Calculations on C16H16ClNO2S in P-1 with r2SCAN+rVV10 yield a volume per atom of 10 Å³ per atom. Calculations on nickel monosilicide (NiSi) in Pmmn with r²SCAN yield a volume per atom of 11 Å³ per atom. Measurements on NiSi (Pnma) find a volume of 12.10 Å³/atom (diffraction).